Q: What unit cell volume has been measured for Li2Ge4O9 (Pca21, Z = 4, 90 K, diffraction)?
A: 681.4 Å³.

Q: What unit cell volume has been measured for ErNiSb (F-43m, 12 atoms per cell, diffraction)?
A: 246.6 Å³.

Q: What unit cell volume has been measured for Pd17Se15 (Pm-3m, 64 atoms per cell, diffraction)?
A: 1193 Å³.

Q: What unit cell volume has been measured for MgCdH4N4O10 (C2/c, Z = 4, diffraction)?
A: 956.2 Å³.

Q: What unit cell volume has been measured for SrFe12O19 (M-type hexagonal, P63/mmc, Z = 2)?
A: 691.6 Å³.

Task: give the experimental result for K4MoS3O14 (Pnma, Z = 4, 120 K, diffraction).
Answer: unit cell volume 1367 Å³

Q: What unit cell volume has been measured for PtMn (L1_0, P4/mmm, Z = 1, primitive tetragonal cell)?
A: 29.35 Å³.

Q: What unit cell volume has been measured for LaRh3B2 (hexagonal kagome-layered structure, P6/mmm, 6 atoms per cell, earlier experiment)?
A: 81.8 Å³.

Q: What unit cell volume has been measured for HoSi2Os2 (I4/mmm, Z = 2, diffraction)?
A: 164.5 Å³.

Task: give the experimental result for DyMn2Ge2 (ThCr2Si2 type, I4/mmm, 10 atoms per cell, powder, X-ray diffraction).
Answer: unit cell volume 171.7 Å³

Q: What unit cell volume has been measured for NbB2 (ε, AlB2 type, P6/mmm, Z = 1)?
A: 27.27 Å³.

Task: give the experimental result for EuCuSb (hexagonal ABC-type layered, P63/mmc, Z = 2, single crystal, 300 K, single-crystal X-ray diffraction).
Answer: unit cell volume 150.7 Å³